[r²SCAN+SOC] Li3NbO4 [P2/c], holes: Seebeck coefficient at 900 K (doping 1e+18 per cm³) = 865 μV/K, Seebeck coefficient at 900 K (doping 1e+19 per cm³) = 667 μV/K, Seebeck coefficient at 900 K (doping 1e+20 per cm³) = 469 μV/K, Seebeck coefficient at 900 K (doping 1e+21 per cm³) = 274 μV/K
[r²SCAN] Mn1 O4 Rb3 [I-42m, #121], lattice fixed to that of K3MnO4: largest spin moment on one atom = 1.672 μB
[MACE-MPA-0+D3(BJ) (machine-learned potential)] alpha-V2O5 [Pmmn], -1.5% biaxial strain in the (100) plane: volume = 12.8 Å³/atom [experiment: unstrained V2O5 (Pmmn): volume = 12.80 Å³/atom (292 K, diffraction)]
[r²SCAN+U+rVV10] Al5 Cu5 Ge1 O12 [P2/m, #10]: formation energy = -2.28 eV/atom
[GGA-PBEsol] monoclinic Cr3Se4: plasma energy (carriers by spin, majority) = 1.8 eV, states at Fermi level (carriers by spin, majority) = 0.20 per eV per atom, electron phonon coupling lambda (carriers by spin, majority) = 0.30, transport electron phonon coupling (carriers by spin, majority) = 0.35, plasma energy (carriers by spin, minority) = 1.5 eV, states at Fermi level (carriers by spin, minority) = 0.15 per eV per atom
[r²SCAN] Ca2 O6 Sb1 Y1 [R3, #146]: electron density of states mass = 0.50 m_e, effective density of conduction states at 300 K = 8.7e+18 per cm³, distance to the next conduction band = 1.74 eV, hole mass = 6.2 m_e, hole density of states mass = 12 m_e, effective density of valence states at 300 K = 9.8e+20 per cm³
[r²SCAN+rVV10 with HSE06 band edges] P63/mmc Tb(10-10) on P21/m TiS3(001) (remark: this method failed a lab check: a barrier's change between two metals on one substrate; 4f levels left out): electron barrier = 0.03 eV, hole barrier = 1.05 eV
[r²SCAN+rVV10] Ac2 I1 N1 O1 [I-4m2, #119]: field gradient Vzz (Ac) = 39.3 ×10²¹ V/m², field gradient's asymmetry (Ac) = 0.40, field gradient Vzz (O) = 1.01 ×10²¹ V/m², field gradient's asymmetry (O) = 0.00, quadrupole coupling size (O) = 0.625 MHz, highest NQR line (O) = 0.188 MHz
[r²SCAN] C1 Cs1 F5 [Amm2, #38]: distance to the next valence band = 0.32 eV
[r²SCAN] cubic diamond (C), substitutional oxygen atom paired with a substitutional aluminum atom: lowest energy found relative to the nearest pair (charge +1, 2.52 Å apart) = 3.34 eV, lowest energy found relative to the nearest pair (charge +1, 2.95 Å apart) = 3.02 eV, lowest energy found relative to the nearest pair (charge +1, 3.56 Å apart) = 3.79 eV
[r²SCAN] Sc3Ag2Zn [P-3m1]: formation energy = -0.31 eV/atom
[a photodiode's simulation (drift-diffusion, with HSE06's gap and AMSET on r²SCAN's bands)] Mg1 O5 Sn2 [C2/c, #15]: photodiode bandwidth = 19.13 GHz, bandwidth-efficiency product = 19.10 GHz, saturation current density = 2153.1 A/cm², quantum efficiency at 266 nm = 100 %
[r²SCAN] Mg1 Rh5 Zr6 [Immm, #71]: states at the Fermi level = 0.65 per eV per atom
[r²SCAN] Sr3Sn2O7 [Cmcm], (111) surface, ending in half a plane of Sr over O: filled surface states above valence top = 0.17 eV, empty surface states below conduction bottom = 0.62 eV, tensile surface stress averaged over directions = 1.2 N/m
[GGA-PBEsol] Pt1 Te1 [P63/mmc, #194]: formation energy = -0.21 eV/atom
[r²SCAN] SrTiO3 [P21/m], at 600 K: frequency below which heat is carried in 100 nm grains (50%) = 86 cm-1, frequency below which heat is carried in 100 nm grains (90%) = 578 cm-1
[r²SCAN] Ag1 La8 Mg2 [C2/m, #12]: interband ε2 (0.5 eV) = 100, interband ε2 (0.75 eV) = 60, interband ε2 (1 eV) = 44, interband ε2 (1.25 eV) = 38, interband ε2 (1.5 eV) = 33, interband ε2 (2 eV) = 21
[HSE] Al2 Sr1 Te4 [Cccm, #66]: theoretical band gap = 2.22 eV
[r²SCAN] Al1 Li1 O2 [P41212, #92]: field gradient Vzz (Li) = -0.136 ×10²¹ V/m², field gradient's asymmetry (Li) = 0.56, quadrupole coupling size (Li) = 0.132 MHz, highest NQR line (Li) = 0.069 MHz, field gradient Vzz (Al) = 0.87 ×10²¹ V/m², field gradient's asymmetry (Al) = 0.69 [experiment: field gradient asymmetry = 0.69 (for Li, by nuclear magnetic resonance, on a single crystal), quadrupole coupling = 0.115 MHz (for Li, for ⁷Li, by nuclear magnetic resonance, on a single crystal), field gradient asymmetry = 0.656 (for Al, by nuclear magnetic resonance, on a single crystal)]
[r²SCAN] Au4 Ba3 Ga2 [C2/m, #12]: formation energy = -0.71 eV/atom
[HSE] Ce1 S4 Th1 [P4/mmm, #123]: theoretical band gap = 1.61 eV
[r²SCAN+rVV10 with HSE06 band edges] monolayer PbI2 on Hf(0001) (remark: the sheet didn't stay whole; this method failed a lab check: a barrier's change between two contacts, against spectra): hole barrier = 1.231 eV
[r²SCAN+rVV10] Sc1 Te1 [P-6m2, #187]: electrons per atom (filled shells, Sc 3d) = 2.0, band centre from the Fermi level (filled shells, Sc 3d) = -2.37 eV, electrons per atom (filled shells, Te 5s) = 1.7, band centre from the Fermi level (filled shells, Te 5s) = -12.27 eV, electrons per atom (filled shells, Te 5p) = 4.6, band centre from the Fermi level (filled shells, Te 5p) = -3.92 eV
[r²SCAN] KV2TeO8 [C2/m]: magnetic moment = 0.00 μB/atom